First-principles data

Formula, Space group, Case, Functional, Remark, Result, measured
MgP, Fm-3m, "wavelength: 532, thickness: 10", DFT-PBEsol, -, minimum plasma energy over polarizations 6.21 eV; ratio of the second-largest to the largest principal plasma energy 1; energy width ΔE of the transparent range above the lowest plasmon resonance 0.00 eV; power reflection coefficient at 532 nm 62 %; plasmonic FOM (−Re ε/Im ε) at 532 nm 1.54; lightness in CIE L*a*b* colour space 84, -
CdCl₃Tl, Pnma, -, r2SCAN+rVV10, -, heat of formation -1.38 eV/atom, -
YScGaN3, P3m1, -, DFT-PBEsol, -, static dielectric constant κ 50.6, -
Si2GeC, P-4m2, -, DFT-PBEsol, -, volume 14.9 A^3/atom, -
2H epsilon-GaSe, -, "two-dimensional crystal, number of layers: 1", MS2, -, surface electron affinity 3.58 eV, GaSe (phase not stated): surface electron affinity 3.35 eV
GeNbSi₃W, P4mm, -, PET-OMat-S (machine-learned potential), -, lowest zone-centre optic mode frequency (negative when imaginary) 130.0 1/cm, -
CeF₆Mg, P2₁/c, -, r2SCAN+U, -, heat of formation -3.89 eV/atom, -
AlNaO₈S₂, P4̄, -, DFT-r2SCAN, without LO-TO splitting, highest optical phonon frequency at Γ 1293 1/cm, -
Ac₂BrInSe₄, Pbam, -, r2SCAN+rVV10, -, volume 27.3 A^3/atom, -
C15 Co₂Zr, Fd3̄m, spin-paired calculation, DFT-PBE, -, ρ 8.48 g/cm^3; cohesive energy per atom 5.74 eV/atom; electronic DOS g(EF) 1.35 per eV per atom, Co2Zr (Fd-3m): density 8.46 g/cm³
NbRh, P4/mmm, -, DFT-r2SCAN, -, ρ 10.40 g/cm^3; signed distance to the hull of all other phases (positive above) 0 meV per atom; cohesive energy per atom 6.39 eV/atom; electronic DOS g(EF) 0.79 per eV per atom, -
(211)-oriented PPd₈ surface, I4/mmm, -, DFT-r2SCAN, -, specific surface energy 1.12 J/m^2, -
As₂ReRhTe₂, Pc, -, DFT-r2SCAN, -, electronic dielectric constant 22.57, -
Cl₄Pu, I4₁/amd, -, r2SCAN+rVV10, -, volume 25.6 A^3/atom, -
HMnPrSi, P4/nmm, -, DFT-r2SCAN, -, ρ 5.62 g/cm^3; signed distance to the hull of all other phases (positive above) -26 meV per atom; electronic DOS g(EF) 0.02 per eV per atom, -
beta-Be₃N₂, -, -, DFT-r2SCAN, -, magnetization M 0.00 μ_B/atom, -
MoTa₂Tc, Fm3̄m, -, time-dependent LDA, -, energy loss at the strongest EEL peak by time-dependent density functional theory 23.9 eV, -
LaO₂TeY, P4/nmm, temperature: 300, Boltzmann equation in r2SCAN+rVV10, -, "average κL at 300 K (BTE, r2SCAN) 6.17 W m-1 K-1", -
INO, Pnma, -, HSE06+D3, -, heat of formation 0.28 eV/atom, -
Ag₂H, P3̄m1, -, DFT-PBEsol, -, bulk modulus B0 122 GPa, -
Mg₃PoSe₂, I4̄m2, -, DFT-HSE06, -, calculated bandgap energy 2.05 eV, -
Li₂N₂Si, I4/mmm, -, DFT-PBEsol, -, volume 13.6 A^3/atom, -
Po₆Rb₂Tl, Immm, -, r2SCAN+rVV10, -, heat of formation -0.43 eV/atom, -
Li₂PtSe₂, Cmc2₁, -, r2SCAN+rVV10, -, heat of formation -0.93 eV/atom, -
Al₃CuZr₂, R3̄m, -, DFT-r2SCAN, -, ρ 5.35 g/cm^3; signed distance to the hull of all other phases (positive above) -37 meV per atom; cohesive energy per atom 4.91 eV/atom; electronic DOS g(EF) 0.52 per eV per atom, -
O₄WZn, P2/c, -, r2SCAN+rVV10, -, ρ 8.00 g/cm^3; signed distance to the hull of all other phases (positive above) -74 meV per atom; cohesive energy per atom 5.76 eV/atom, "density 7.872 g/cm³ (sanmartinite, X-ray density)"
ordered Al₀.₇₅In₀.₂₅Sb, P4̄3m, -, PET-OMAD-S (machine-learned potential), -, polycrystalline longitudinal sound velocity 4.235 km/s; polycrystalline shear wave velocity 2.378 km/s; Debye temperature ΘD from the average sound velocity 252.6 K, -
Ca2AcMg4Ge4, Immm, -, DFT-r2SCAN, -, heat of formation -0.61 eV/atom, -
hcp Li, P6₃/mmc, under uniaxial strain of -1.5% in the [0001] direction, DFT-PBEsol, -, "N(E) within ~0.2 eV of EF 0.491 states/eV per atom; ⟨vF⟩ 7.604 10⁵ m/s; direction-averaged Drude plasma frequency 6.517 eV; ab-plane unscreened plasma frequency 6.454 eV; ħω_p,c 6.641 eV; orientation-averaged ρλ product 9.651 10⁻¹⁶ Ω m²", "unstrained Li (Im-3m): plasma energy 6.4 eV (by fitting optical data), plasma energy 6.4 eV (Drude fit to optical data)"
BAlP2, P3m1, -, DFT-PBEsol, doubtful: the gap is so narrow that the bands may be inverted, me* 0.28 m_e, -
Na₃S₃Sb, P2₁3, -, DFT-r2SCAN, -, ρ 2.93 g/cm^3; signed distance to the hull of all other phases (positive above) 8 meV per atom; cohesive energy per atom 3.13 eV/atom, -
Cu2O, Pn-3m, -1.5% biaxial strain in the (001) plane, DFT-PBEsol, -, lowest zone-centre optic mode frequency (negative when imaginary) 65.29 1/cm, -